compound	symmetry	case	method	remark	result	experiment
hcp Re	P63/mmc	at 2 GPa	LAK	-	density of states within about 0.2 eV of the Fermi energy 0.760 states/eV per atom; average band velocity magnitude at EF 5.696 10⁵ m/s	-
Ir1 Ru1	P4/mmm	-	PBEsol	-	density of states within about 0.2 eV of the Fermi energy 0.886 states/eV per atom; average band velocity magnitude at EF 7.064 10⁵ m/s; VRH shear modulus G 245.8 GPa; VRH-averaged elastic modulus E 604.3 GPa; single-crystal elastic constant C11 738.9 GPa; single-crystal elastic constant C12 135.7 GPa	-
Pt2Ga3	P-3m1	on the lattice of Ni2Ga3	PBEsol	-	density of states within about 0.2 eV of the Fermi energy 0.172 states/eV per atom	-
A7 Sb	-	at 0.5 GPa	PBEsol	doubtful	density of states within about 0.2 eV of the Fermi energy 0.094 states/eV per atom	-
C15 LaRh2	Fd-3m	-	r2SCAN	-	density of states within about 0.2 eV of the Fermi energy 0.459 states/eV per atom; direction-averaged ωp 3.705 eV; orientation-averaged ρλ product 17.51 10⁻¹⁶ Ω m²	-
CsCl-type IrAl	-	at 2 GPa	LDA	doubtful	density of states within about 0.2 eV of the Fermi energy 0.255 states/eV per atom	-
rock-salt ZrN	Fm-3m	-	PW91	-	density of states within about 0.2 eV of the Fermi energy 0.340 states/eV per atom; average band velocity magnitude at EF 10.08 10⁵ m/s	-
Ba2 N1	R-3m	+2.4% biaxial strain in the (0001) plane, other dimensions held	revPBE	-	density of states within about 0.2 eV of the Fermi energy 0.547 states/eV per atom; average band velocity magnitude at EF 3.007 10⁵ m/s	-
rock-salt ZrC	Fm-3m	+1.5% biaxial strain in the (001) plane	LDA	-	density of states within about 0.2 eV of the Fermi energy 0.151 states/eV per atom; average band velocity magnitude at EF 5.443 10⁵ m/s; strain energy 9.051 meV per atom; average in-plane normal stress (+ tensile, − compressive) 8.122 GPa	-
O1 Ti1	P63/mmc	-	r2SCAN	-	density of states within about 0.2 eV of the Fermi energy 0.398 states/eV per atom; average band velocity magnitude at EF 3.624 10⁵ m/s	-
δ-NbN	-	-	PBE	-	density of states within about 0.2 eV of the Fermi energy 0.452 states/eV per atom; average band velocity magnitude at EF 8.684 10⁵ m/s	-
C15 ZrMo2	-	at 2.5 GPa	WC+SOC	-	density of states within about 0.2 eV of the Fermi energy 0.545 states/eV per atom	-
Al3 Ta1	I4/mmm	on the lattice of HfAl3	PBE	-	density of states within about 0.2 eV of the Fermi energy 0.201 states/eV per atom; average band velocity magnitude at EF 3.532 10⁵ m/s	-
PtAg	I41/amd	-	WC	-	density of states within about 0.2 eV of the Fermi energy 0.720 states/eV per atom; average band velocity magnitude at EF 3.277 10⁵ m/s	-
AlRu	P63/mmc	-	PBEsol	-	density of states within about 0.2 eV of the Fermi energy 0.552 states/eV per atom; average band velocity magnitude at EF 5.748 10⁵ m/s; VRH shear modulus G 108.1 GPa; VRH-averaged elastic modulus E 276.2 GPa; single-crystal elastic constant C11 325.2 GPa; single-crystal elastic constant C12 115.4 GPa	AlRu (Pm-3m): shear modulus = 106 GPa (polycrystal, experimental column of Table 8), Young's modulus = 271 GPa (polycrystal, experimental column of Table 8)
Al1 Ir1 Rh1 Ti1	P4mm	-	PBE	-	density of states within about 0.2 eV of the Fermi energy 0.801 states/eV per atom; average band velocity magnitude at EF 3.013 10⁵ m/s	-
Cu2 Sb1 Sn1	P-6m2	-	LDA (VWN)	-	density of states within about 0.2 eV of the Fermi energy 0.385 states/eV per atom; average band velocity magnitude at EF 8.451 10⁵ m/s	-
Pd	Fm-3m	at 8 GPa	AM05	-	density of states within about 0.2 eV of the Fermi energy 2.057 states/eV per atom; average band velocity magnitude at EF 3.094 10⁵ m/s; direction-averaged ωp 7.738 eV; orientation-averaged ρλ product 3.937 10⁻¹⁶ Ω m²	Pd (Fm-3m) at ambient pressure: plasma energy = 5.5 eV
SnGe	F-43m	+3% biaxial strain in the (001) plane	LDA	-	density of states within about 0.2 eV of the Fermi energy 0.087 states/eV per atom	-
B1 Nb1 Ti1	P3m1	-	PBEsol	-	density of states within about 0.2 eV of the Fermi energy 0.732 states/eV per atom; average band velocity magnitude at EF 2.679 10⁵ m/s; VRH shear modulus G 66.41 GPa; VRH-averaged elastic modulus E 172.9 GPa; single-crystal elastic constant C11 314.7 GPa; single-crystal elastic constant C12 80.72 GPa	-
Mo2 Ta1 Ti1	Fm-3m	-	r2SCAN+SOC	-	density of states within about 0.2 eV of the Fermi energy 1.181 states/eV per atom; average band velocity magnitude at EF 4.903 10⁵ m/s	-
Hf1 Si1 Ta1	Ima2	-	r2SCAN	-	density of states within about 0.2 eV of the Fermi energy 0.496 states/eV per atom	-
rock-salt ScAs	-	at 8 GPa	PBE	-	density of states within about 0.2 eV of the Fermi energy 0.136 states/eV per atom; direction-averaged ωp 3.256 eV; orientation-averaged ρλ product 35.56 10⁻¹⁶ Ω m²	-
Cu1 Ni1 Sn2	P-3m1	-	PBEsol	-	density of states within about 0.2 eV of the Fermi energy 0.385 states/eV per atom; average band velocity magnitude at EF 8.651 10⁵ m/s; direction-averaged ωp 7.050 eV; Drude ħω_p (ab-plane component) 7.576 eV; unscreened plasma frequency along c 5.857 eV; orientation-averaged ρλ product 9.404 10⁻¹⁶ Ω m²	-